Calculated properties

| compound | symmetry | system | theory | volume per atom [Å³ per atom] | expt. |
|---|---|---|---|---|---|
| rhombohedral GaRh4Ge3 | R3, rhombohedral | - | PBEsol | 14 | - |
| LiBa4Ga5Se12 | P-421c | - | optB88-vdW | 28 | volume 27.35 Å³/atom (93 K, diffraction) |
| monoclinic NdLa2Tl3Te6 | C2/m, monoclinic | - | r2SCAN+rVV10 | 37 | - |
| orthorhombic Al6Co5 | Immm, orthorhombic | uniaxial [100] strain of +1.6% | r2SCAN | 12 | - |